Simulation summary

crystal & symmetry & case & theory & remark & result & lab value \\
\hline
EuPo & Fm$\bar{3}$m, No. 225 & - & PBEsol & - & density of states within about 0.4 eV of the Fermi level 2.896 states/eV per atom; spin polarisation near the Fermi level 97.78 %; largest spin moment on one atom 6.895 μB & - \\
Li2SiO3 & Cmc21 & - & r2SCAN & - & rms displacement at 298 K (Li, a) 0.104 Å; rms displacement at 298 K (Li, b) 0.102 Å; rms displacement at 298 K (Li, c) 0.113 Å; rms displacement at 298 K (Si, a) 0.071 Å; rms displacement at 298 K (Si, b) 0.065 Å; rms displacement at 298 K (Si, c) 0.062 Å & - \\
LiNi2P2 & I4/mmm & - & MS-PBEl & - & density of states within about 0.4 eV of the Fermi level 0.492 states/eV per atom & - \\
B$_4$GeO$_{14}$SiSr$_4$ & P$\bar{4}$, No. 81 & - & r2SCAN & without LO-TO splitting & top optical phonon 1222 cm⁻¹ & - \\
IrNb gate on ZrO$_2$ & - & - & r²SCAN with HSE06 band edges & a learned potential made the glass; doubtful & hole barrier 3.702 eV & - \\
FeOPdTe & P4/nmm, No. 129 & - & r2SCAN & - & nearest neighbours (Fe–O) 2.02 Å; nearest neighbours (Fe–Pd) 2.62 Å; nearest neighbours (Pd–Te) 2.73 Å & - \\
As$_3$Sr$_2$Zn$_2$ & C2/m, No. 12 & Sn$_{\mathrm{As}}$, site multiplicity 4, Wyckoff letter i, coordinates 0.43, 0, 0.38 & HSE06 & - & transition level above valence band (+1/0) 0.14 eV; transition level below conduction band (+1/0) 0.51 eV; transition level above valence band (0/-1) 0.53 eV; transition level below conduction band (0/-1) 0.12 eV & - \\
CoGa$_5$Nb & P4/mmm, No. 123 & - & r2SCAN & - & absorption of a small sphere in water (400 to 700 nm) 14 μm²/μm³; absorption of a small sphere in water (700 to 1350 nm) 6.5 μm²/μm³ & - \\
Fe$_4$V$_3$WZr$_4$ & Amm2, No. 38 & - & r2SCAN & - & mean Bader charge (Zr) 1.25 e; mean Bader charge (V) 0.13 e; mean Bader charge (W) -1.59 e; mean Bader charge (Fe) -0.95 e & - \\
LuCd2SbO6 & R3 & - & r2SCAN & - & field gradient Vzz (Lu) 2.18 ×10²¹ V/m²; field gradient's asymmetry (Lu) 0.00; quadrupole coupling size (Lu) 184 MHz; highest NQR line (Lu) 39.3 MHz; field gradient Vzz (Sb) 0.26 ×10²¹ V/m²; field gradient's asymmetry (Sb) 0.00 & - \\
MoSe$_4$Ti$_4$ & I4/m, No. 87 & - & r2SCAN & - & elastic constant (C11) 152 GPa; elastic constant (C12) 93.2 GPa; elastic constant (C13) 46.3 GPa; elastic constant (C33) 178 GPa; elastic constant (C44) 66.4 GPa; elastic constant (C66) 72.9 GPa & - \\
O$_3$Sn$_2$Zn & P2$_1$/m, No. 11 & - & PBEsol & - & hole mass (harmonic mean over directions) 1.324 m_e & - \\
orthorhombic BaO$_5$Si$_2$ & - & As$_{\mathrm{Si}}$, under the most favorable growth conditions for the defect & r²SCAN with HSE06 band edges & - & formation energy with Fermi level in mid gap 1.64 eV & - \\
Ba$_3$InO$_9$Sb$_2$ & P$\bar{3}$m1, No. 164 & - & r2SCAN & - & elastic constant (C11) 257 GPa; elastic constant (C12) 88.0 GPa; elastic constant (C13) 88.0 GPa; elastic constant (C33) 255 GPa; elastic constant (C44) 85.6 GPa; elastic constant (C14) -0.9 GPa & - \\
NbNdO$_4$ & C2/c, No. 15 & p-type carriers & HSE06 & - & Seebeck coefficient at 600 K (doping 1e+18 per cm³) 754 μV/K; Seebeck coefficient at 600 K (doping 1e+19 per cm³) 556 μV/K; Seebeck coefficient at 600 K (doping 1e+20 per cm³) 360 μV/K; Seebeck coefficient at 600 K (doping 1e+21 per cm³) 177 μV/K & - \\
BrCCe$_2$N$_3$ & Cmmm, No. 65 & - & r2SCAN & - & magnetisation 0.18 T & - \\
Bi$_2$Cu$_4$S$_5$ & R$\bar{3}$m, No. 166 & - & PBEsol+DMFT at 600 K with a fixed double counting & - & magnetic ions' share of the states at the poorer edge of the gap by DMFT, taken as 0 if there is no gap or a wide band sets it 0.00 % & - \\
BiO$_4$Zr & P$\bar{1}$, No. 2 & - & r²SCANh & - & static permittivity 28.4 & - \\
Ge$_2$HfNb$_2$Zr & I4mm, No. 107 & - & HSE06 & - & density of states within about 0.2 eV of the Fermi level 0.384 states/eV per atom & - \\
F$_6$InMnSc & P312, No. 149 & - & r²SCAN+U & - & mean on site force constant (Mn) 164 N/m; mean on site force constant (Sc) 315 N/m; mean on site force constant (In) 23 N/m; mean on site force constant (F) 92 N/m & - \\
B$_2$H$_2$In$_2$Na$_2$O$_{18}$P$_4$ & P2$_1$/c, No. 14 & - & r2SCAN & - & field gradient Vzz (Na) -0.51 ×10²¹ V/m²; field gradient's asymmetry (Na) 0.36; quadrupole coupling size (Na) 1.28 MHz; highest NQR line (Na) 0.653 MHz; field gradient Vzz (In) -1.14 ×10²¹ V/m²; field gradient's asymmetry (In) 0.99 & - \\
PSY & Pnma, No. 62 & electron transport & HSE06+SOC & - & Seebeck coefficient at 900 K (doping 1e+18 per cm³) -481 μV/K; Seebeck coefficient at 900 K (doping 1e+19 per cm³) -392 μV/K; Seebeck coefficient at 900 K (doping 1e+20 per cm³) -201 μV/K; Seebeck coefficient at 900 K (doping 1e+21 per cm³) -61 μV/K & - \\
GaO$_3$Si & P$\bar{3}$1m, No. 162 & - & r²SCAN+rVV10 & - & electrons' distance to the next band at their edge 2.08 eV; holes' least distance to the next band, among the states near their edge 1.30 eV; hole mass in the lightest direction 0.30 mₑ; hole mass in the heaviest direction 1.61 mₑ; distance from the holes' edge to the other spin's 0.00 eV; holes' distance to the next band at their edge 1.49 eV & - \\
MnSn$_2$ & Fddd, No. 70 & - & r2SCAN & - & volume 20.9 Å³ per atom & MnSn2 (I4/mcm): volume = 19.94 Å³/atom (157 K, diffraction) \\
Ag$_4$FS$_2$ & Cmcm, No. 63 & - & r2SCAN & - & states at the Fermi level per eV per atom of its element (Ag 4d) 0.13; states at the Fermi level per eV per atom of its element (S 3p) 0.42; states at the Fermi level per eV per atom of its element (F 2p) 0.066 & - \\
KTlIn2Br4 & P2/m & - & r²SCAN+rVV10 & - & field gradient Vzz (K) -0.05 ×10²¹ V/m²; field gradient's asymmetry (K) 0.97; quadrupole coupling size (K) 0.073 MHz; highest NQR line (K) 0.042 MHz; field gradient Vzz (Tl) -0.67 ×10²¹ V/m²; field gradient's asymmetry (Tl) 0.07 & - \\
La$_3$Pd$_4$Zn$_4$ & Immm, No. 71 & (0 0 1) slab, La-terminated, with 2 Zn beneath and, on the other side, LaPd$_2$-terminated, with La beneath & r2SCAN & - & mean surface energy 1.08 J/m²; mean tensile surface stress averaged over directions 0.7 N/m & - \\
LiAuSb & F-43m & - & r2SCAN & - & interband ε2 (0.5 eV) 11; interband ε2 (0.75 eV) 11; interband ε2 (1 eV) 17; interband ε2 (1.25 eV) 6.6; interband ε2 (1.5 eV) 3.7; interband ε2 (2 eV) 1.5 & - \\
wurtzite MgSe & P6$_3$mc, No. 186 & - & RS-DDH & - & calculated smallest direct gap 4.117 eV & MgSe (zinc blende, F-43m): band gap = 4.05 eV (300 K) \\
a-Si$_{0.71}$Sr$_{0.19}$La$_{0.1}$O$_{0.5}$N$_{0.84}$ & - & - & r²SCAN+rVV10 & a learned potential made the glass; this method failed its lab check; its conductivities tend to be low & Allen-Feldman thermal conductivity (100 K) 0.354 W/(m K); Allen-Feldman thermal conductivity (150 K) 0.522 W/(m K); Allen-Feldman thermal conductivity (200 K) 0.647 W/(m K); Allen-Feldman thermal conductivity (250 K) 0.739 W/(m K); Allen-Feldman thermal conductivity (400 K) 0.901 W/(m K); Allen-Feldman thermal conductivity (500 K) 0.958 W/(m K) & - \\
AgCa$_2$LaSe$_4$ & P2/m, No. 10 & - & r²SCAN+rVV10 & - & elastic constant (C46) 5.1 GPa & - \\
Ni3Al2 & P63/mmc & - & r2SCAN & - & permittivity at 633 nm (ε1) -13; permittivity at 633 nm (ε2) 21 & - \\